Calculated properties

Q: What does RPBE give for SrAlO(BO3) [P212121] (compare: mixture)?
A: The V0 (RPBE) is 12.30 A^3/atom and the E_form (GGA-RPBE) is -2.684 eV atom⁻¹.

Q: What does RPBE give for cubic Sm-Bi compound SmBi3 [Pm-3m, No. 221] (compare: mixture) (remark: 4f levels left out)?
A: The V0 (RPBE) is 31.79 A^3/atom and the E_form (GGA-RPBE) is -0.383 eV atom⁻¹.

In the lab, AuTeBr8 (P-1) shows a volume of 33.77 Å³/atom (diffraction).
Task: estimate the RPBE result for triclinic AuTeBr8 [P-1, No. 2] (compare: elements).
Answer: V0 (RPBE) 55.95 A^3/atom and E_form (GGA-RPBE) -0.294 eV atom⁻¹

Task: estimate the RPBE result for C15 CuBe2 (compare: mixture).
Answer: V0 (RPBE) 9.25 A^3/atom and E_form (GGA-RPBE) -0.136 eV atom⁻¹

Experiment gives PdTe (P63/mmc) a volume of 21.17 Å³/atom (diffraction) and a formation enthalpy of -9 kcal/mol (298 K).
Task: estimate the RPBE result for kotulskite (palladium monotelluride) [P6_3/mmc, No. 194] (compare: mixture).
Answer: V0 (RPBE) 22.65 A^3/atom and E_form (GGA-RPBE) -0.315 eV atom⁻¹

Q: What does RPBE give for RbBiO3 [P3] (compare: structure)?
A: The V0 (RPBE) is 20.73 A^3/atom and the E_form (GGA-RPBE) is -0.988 eV atom⁻¹.

In experiments on BaGe6 (Cmcm), the volume is 22.73 Å³/atom (293 K, diffraction).
Q: What does RPBE give for rhombohedral barium germanide BaGe6 [R-3c, No. 167] (compare: mixture)?
A: The V0 (RPBE) is 26.89 A^3/atom and the E_form (GGA-RPBE) is -0.110 eV atom⁻¹.

Experiment gives Sr(N3)2 (Fddd) a formation enthalpy of 0.013 eV/atom (298 K).
Q: What does RPBE give for orthorhombic strontium azide [Fddd, No. 70] (compare: mixture)?
A: The V0 (RPBE) is 16.71 A^3/atom and the E_form (GGA-RPBE) is -0.031 eV atom⁻¹.

Task: estimate the RPBE result for anti-CdI2-type dititanium oxide [P-3m1, No. 164] (compare: structure).
Answer: V0 (RPBE) 12.60 A^3/atom and E_form (GGA-RPBE) -1.667 eV atom⁻¹

In experiments on Ag2TeO3 (P21/c), the volume is 15.13 Å³/atom (diffraction).
Q: What does RPBE give for monoclinic silver tellurite [P2_1/c, No. 14] (compare: mixture)?
A: The V0 (RPBE) is 25.06 A^3/atom and the E_form (GGA-RPBE) is -0.477 eV atom⁻¹.

Q: What does RPBE give for orthorhombic rhodium palladium arsenide RhPdAs [Pnma, No. 62] (compare: mixture)?
A: The V0 (RPBE) is 15.70 A^3/atom and the E_form (GGA-RPBE) is -0.414 eV atom⁻¹.

Q: What does RPBE give for hexagonal KGe3NbO9 [P-6c2, No. 188] (compare: mixture)?
A: The V0 (RPBE) is 16.67 A^3/atom and the E_form (GGA-RPBE) is -1.839 eV atom⁻¹.

Q: What does RPBE give for Ta3ReS6 [P6322] (compare: mixture)?
A: The V0 (RPBE) is 17.81 A^3/atom and the E_form (GGA-RPBE) is -0.811 eV atom⁻¹.